Calculated properties

Task: estimate the revPBE+D3 result for Mn3Ta2O8 [I41/a] (remark: D3 may have made this false).
Answer: spin moment per Mn atom 4.08 μ_B

Task: estimate the rVV10 result for MnPSe3 [R-3].
Answer: spin moment per Mn atom 4.17 μ_B
When it is measured, the ordered moment is 3.6 μB (for Mn, 1.5 K, neutron powder diffraction).